{"formula": "In2S2Se", "sg": "No. 164", "xc": "r2SCAN+rVV10", "bulk modulus [GPa]": 40}
{"formula": "Cu4Ni4Sr3", "sg": "No. 217", "xc": "r²SCAN", "bulk modulus [GPa]": 75}
{"formula": "InIrRuTi", "sg": "No. 216", "xc": "r²SCAN", "bulk modulus [GPa]": 224}
{"formula": "Ca2P2O7", "sg": "C2/m", "xc": "r²SCAN", "bulk modulus [GPa]": 99}
{"formula": "GeNi9Ti2", "sg": "No. 123", "xc": "r²SCAN", "bulk modulus [GPa]": 214}
{"formula": "kermesite (antimony oxysulfide)", "xc": "r2SCAN+rVV10", "bulk modulus [GPa]": 25}
{"formula": "stannite-type CZTS", "xc": "r²SCAN", "bulk modulus [GPa]": 77, "expt.": "Cu2ZnSnS4 (ordered kesterite, I-4): bulk modulus 74 GPa (300 K, high-pressure powder XRD)"}
{"formula": "Hf2IrMo", "sg": "No. 225", "xc": "r²SCAN", "bulk modulus [GPa]": 201}
{"formula": "CMn6O2", "sg": "No. 162", "case": "10 GPa", "xc": "r²SCAN", "remark": "doubtful", "bulk modulus [GPa]": 162}
{"formula": "Co2Rh3Ru", "sg": "No. 156", "xc": "PET-OMat-S (machine-learned potential)", "bulk modulus [GPa]": 228}
{"formula": "BaCa6Sr", "sg": "No. 187", "xc": "r²SCAN", "bulk modulus [GPa]": 15}
{"formula": "molybdenum diselenide (MoSe2)", "sg": "No. 186", "xc": "r2SCAN+rVV10", "bulk modulus [GPa]": 50, "expt.": "MoSe2 (2H, P63/mmc): bulk modulus 45.7 GPa (high-pressure X-ray diffraction)"}